Crystal & Space group & Case & Functional & Remark & Result & experiment \\
\hline
Na2LuMoO4(PO4) & #73 & oxygen interstitial & r2SCAN with HSE06 band edges & - & number of unpaired electrons in the +2 charge state 0.00; number of unpaired electrons in the +1 charge state 1; number of unpaired electrons in the 0 charge state 0.00; number of unpaired electrons in the -1 charge state 1; number of unpaired electrons in the -2 charge state 0.00 & - \\
half-Heusler ScPdSb & - & - & r2SCAN & - & wavenumber of the most intense infrared band 213 1/cm; intensity of the strongest IR band 430 km/mol; total intensity of the IR-active modes 500 km/mol; frequency of the highest polar LO mode 230 1/cm & - \\
YTaN2O(1 1 0) surface & #26 & film 9.4 angstroms in thickness & optB86b-vdW & - & calculated direct band gap 2.476 eV & bulk YTaN2O (alloy, Pnma): band gap = 2.1 eV (diffuse reflectance) \\
Nb3Zn on amorphous ZrO2 & - & - & r2SCAN & a learned potential made the glass; this method failed a lab check: effective work function on HfO₂ & effective work function 3.857 eV & - \\